Within r2SCAN meta-GGA, HfTa4Nb (P-3m1, No. 164) is found to have a reflectivity at 450 nm of 39 %, a reflectivity at 550 nm of 35 %, a reflectivity at 633 nm of 67 % and a reflectivity at 650 nm of 72 %.

The (111) face of NaSbF6 (Fm-3m, No. 225) (terminated by a half layer of Na over 3 F, from the bulk band edges) was studied in HSE06 hybrid DFT, where its surface IP equals 11.78 eV.

Within HSEsol, BaCu2Ni (R3m) is found to have a mean atomic volume of 20.1 A^3/atom.

Mo3As (Pm-3n, No. 223) was studied in HSE06 hybrid DFT, where its mean atomic volume equals 14.8 A^3/atom.

InBrI2 (Cm) was studied in PET-OMAD-S+D3(BJ) (machine-learned potential), where its lowest zone-centre optic mode frequency (negative when imaginary) equals 32.41 cm⁻¹.

Within r2SCAN meta-GGA, CuSeO4 (Pnma, No. 62) is found to have a highest spin moment in any atom-centred sphere of 0.69 μ_B, a mean spin splitting ⟨ΔEs⟩ of the filled bands (topmost 1 eV) of 0.018 eV, an average spin splitting within 1 eV above the conduction band minimum of 0.002 eV and an energy by which the best altermagnetic configuration is favored over the best non-altermagnetic one of 1.5 meV per magnetic atom. As measured, it has an ordered moment of 0.9 μB (for Cu, give or take 0.1, at 7.2 K, by neutron diffraction, on a powder).

Within r2SCAN+rVV10, tetradymite-type Bi2Te2Se (R-3m, No. 166) is found to have a magnetic moment of 0.00 μ_B/atom.

Within r2SCAN + SOC, p-type transport in ferroelectric CsH2PO4 (remark: The holes are so heavy that they may hop rather than move in bands, which the calculation assumes) is found to have a Seebeck coefficient at 300 K and a carrier concentration of 1e+18 cm⁻³ of 753 μV K⁻¹, a Seebeck coefficient at 300 K and a carrier concentration of 1e+19 cm⁻³ of 555 μV K⁻¹, a Seebeck coefficient at 300 K and a carrier concentration of 1e+20 cm⁻³ of 357 μV K⁻¹ and a Seebeck coefficient at 300 K and a carrier concentration of 1e+21 cm⁻³ of 162 μV K⁻¹.

Within HSE06 hybrid DFT, the (10-11) face of Ba4RhO6 (R-3c, No. 167) (terminated by a half layer of Ba over O, from the bulk band edges) (remark: The ionisation energy lies outside the usual range, so it may be wrong) is found to have a surface electron affinity (EA) of 0.96 eV.

Within r2SCAN meta-GGA, Ni7GaBi2As2 (I4/mmm, No. 139) is found to have an imaginary part of the dielectric constant due to interband transitions at 0.5 eV of 67, an imaginary part of the dielectric constant due to interband transitions at 0.75 eV of 59, an imaginary part of the dielectric constant due to interband transitions at 1 eV of 55, an imaginary part of the dielectric constant due to interband transitions at 1.25 eV of 48, an imaginary part of the dielectric constant due to interband transitions at 1.5 eV of 33 and an imaginary part of the dielectric constant due to interband transitions at 2 eV of 21.

Within DFT (PBEsol), Mn2Co3Ge (P-3m1, No. 164) is found to have an a-axis resistivity at 300 K of 32 μΩ-cm and an electrical resistivity along the c axis at 300 K of 29 μΩ-cm.

C10H28N32O8 (P-1, No. 2) was studied in HSE06 hybrid DFT, where its calculated minimum direct energy gap equals 3.46 eV and its calculated fundamental gap including spin–orbit effects equals 3.45 eV.

Within r2SCAN with HSE06 band edges, a native Y interstitial (Y(i)) in M-YTaO4 (growth conditions giving the lowest defect formation energy) is found to have an E_f(q = +3, EF = E_VBM) of -6.06 eV, an E_f(q = +2, EF = E_VBM) of -2.36 eV, an E_f(q = +1, EF = E_VBM) of 1.76 eV and an E_f(q = 0, EF = E_VBM) of 6.49 eV.

Nb4C2SbAs (P-6m2, No. 187) was studied in r2SCAN meta-GGA, where its bulk modulus B0 equals 196 GPa.

Li2CePN (I4/mcm, No. 140) was studied in r2SCAN + SOC, where its valence-band spin splitting equals 0.00 meV, its coefficient α of the SOC-induced valence-band spin splitting equals 0.00 eV Å, its magnitude of the conduction-band spin splitting equals 0.00 meV and its conduction-band spin-splitting coefficient α equals 0.00 eV Å.

Hf2Ni3Zn (P4mm, No. 99) was studied in r2SCAN meta-GGA, where its N_5d(EF) of Hf in states/(eV·Hf atom) equals 0.45, its N_3d(EF) of Ni in states/(eV·Ni atom) equals 0.28 and its N_3d(EF) of Zn in states/(eV·Zn atom) equals 0.006.